compound & space group & system & method & remark & result & observed \\
\hline
CaAs$_2$ & #11 & hole carriers & r²SCAN+SOC & The undoped crystal's own electrons and holes change the coefficient by 10 μV/K or more up to 10¹⁹ per cm³ at 300 K, up to 10¹⁹ at 600 K and up to 10²⁰ at 900 K, and the second set's often at heavier doping and lower temperature too. Those values, of which some even have their sign reversed, hang on the overlap, and on giving electrons and holes the same relaxation time. r2SCAN can close a real gap & Seebeck coefficient S at T = 900 K and doping concentration 1e+18 cm⁻³ -38 μV K⁻¹; Seebeck coefficient S at T = 900 K and doping concentration 1e+20 cm⁻³ 92 μV K⁻¹; Seebeck coefficient S at T = 900 K and doping concentration 1e+21 cm⁻³ 87 μV K⁻¹ & - \\
InPt$_{12}$Hf$_3$ & #123 & - & r2SCAN & - & total magnetic moment per atom 0.00 μB/atom & - \\
Sr$_3$LiAs$_2$H & #62 & - & HSE06 & - & computed direct band gap 2.26 eV; computed band gap in the presence of spin-orbit coupling 2.11 eV & - \\
TaSi & #65 & - & optB88-vdW & - & enthalpy of formation -0.13 eV per atom & - \\
KCdAs & P4/nmm & - & r²SCAN+rVV10 and r²SCAN & - & electron polaron coupling constant α 0.443; binding energy of the electron polaron 9.5 meV; electron polaron mass 0.11 m₀; ⟨ħω_LO⟩ 21 meV & - \\
CoVO3 & P-1 & - & r²SCAN+U & - & largest phonon frequency in the Brillouin zone 772 cm^-1; frequency of the uppermost LO branch as q → 0 771 cm^-1; first moment of the normalized phonon density of states 371 cm^-1; Debye temperature θ$_D$ from the average phonon frequency 711 K; largest phonon DOS gap 0 cm^-1; vibrational energy at 0 K 68.9 meV atom⁻¹ & - \\
Bi$_2$Pb$_3$F$_{12}$ & #1 & - & r2SCAN & - & volume 15.6 Å^3/atom & - \\
HgAg$_2$GeTeS$_3$ & #8 & - & r²SCAN+rVV10 & - & K$_0$ 49 GPa & - \\
Ga$_3$Cs & #119 & hole carriers & HSE06+SOC & - & Seebeck coefficient S at T = 300 K and doping concentration 1e+18 cm⁻³ 525 μV K⁻¹; Seebeck coefficient S at T = 300 K and doping concentration 1e+19 cm⁻³ 330 μV K⁻¹; Seebeck coefficient S at T = 300 K and doping concentration 1e+20 cm⁻³ 157 μV K⁻¹; Seebeck coefficient S at T = 300 K and doping concentration 1e+21 cm⁻³ 44 μV K⁻¹ & - \\
Y2Rh3Al9 & Cmcm & - & PBEsol+DMFT at 600 K with a fixed double counting, paramagnetic & - & DMFT spectral gap in the paramagnetic state 0.0 eV; correlation-induced mass enhancement calculated with DMFT 1.02; DMFT-calculated electronic heat capacity coefficient per f.u. 12.3 mJ/(mol K²); largest instantaneous local magnetic moment along one axis from DMFT 1.14 μB; maximum persistent local magnetic moment along one axis in the paramagnetic state (DMFT) 0.00 μB & - \\
Ti$_3$YBa$_2$O$_8$ & #123 & - & r²SCAN+U & - & density of states at the Fermi level 0.23 per eV per atom & - \\
Sr2BN2F & Pnma & - & r2SCAN & - & square root of the 1D mean-square displacement of Sr at 0 K 4.2 pm; square root of the 1D mean-square displacement of Sr at 300 K 9.4 pm & - \\
Pt3Ga5Ge & C2/c & - & r2SCAN & - & bulk resistivity times mean free path along the axis where the product is largest 12.2 ×10⁻¹⁶ Ω m² & - \\
LiSrPuBr6 & P-31c & - & r²SCAN+U & - & absolute value of the spin moment μ$_S$ at the Pu site (SOC included) 4.65 μB; total m$_s$ (with SOC) 4.86 μB per formula unit & - \\
YZn on N-terminated diamond(110) & - & - & r2SCAN & - & interfacial energy σ 3.79 J m-2 & - \\
Ba$_3$B$_6$O$_{13}$H$_2$ & #7 & - & r2SCAN & - & wavenumber of the most intense infrared band 1020 cm^-1; integrated molar absorption coefficient of the strongest IR band 2436 km/mol; combined IR intensity of all vibrational modes 21406 km/mol; maximum polar LO phonon wavenumber 3437 cm^-1 & - \\
SnIr$_2$Y$_6$ & #71 & - & r2SCAN & - & N(E$_F$) including spin-orbit coupling 0.57 per eV per atom & - \\
wurtzite InP & P63mc & - & r2SCAN & - & volume 25.7 Å^3/atom & InP (F-43m): volume 25.41 Å³/atom (diffraction) \\
B1 rubidium chloride & - & - & PBEsol & - & static ε$_r$ 5.3 & static permittivity 4.91 (single crystal, 298 K) \\
Ge$_6$S$_7$ & #63 & - & HSE06 & - & computed direct band gap 1.58 eV; computed band gap in the presence of spin-orbit coupling 1.49 eV & - \\
Ni$_{31}$Si$_{12}$ (10$\bar{1}$1) surface & #150 & Ni-terminated, with NiSi beneath and, on the other side, terminated by 2 Ni, with NiSi beneath & r2SCAN & - & average surface formation energy 2.33 J m-2; tensile surface stress averaged over both faces and all in-plane directions 2.3 N/m & - \\
AcNaOSe & #129 & - & r2SCAN & - & average Na Bader charge 0.80 e; average Ac Bader charge 2.19 e; average O Bader charge -1.45 e; average Se Bader charge -1.54 e & - \\
SnBe$_2$SiP$_4$ & #82 & - & PBEsol & - & lowest zone-center optical phonon frequency (negative if imaginary) 127.5 cm^-1; average lattice thermal conductivity at 300 K 40.87 W/mK; κ$_L$ perpendicular to c at 300 K 43.24 W/mK; lattice contribution to the c-axis thermal conductivity at 300 K 36.15 W/mK; mean phonon thermal conductivity κ$_{ph}$ at 300 K, excluding phonon-isotope scattering 44.79 W/mK & - \\
Rh$_2$Zr$_3$Si$_4$ & #12 & - & r2SCAN & - & lightness in the CIE L*a*b* color space 77; CIELAB a* 1; CIE b* 4; C* (CIELAB color) 4 & - \\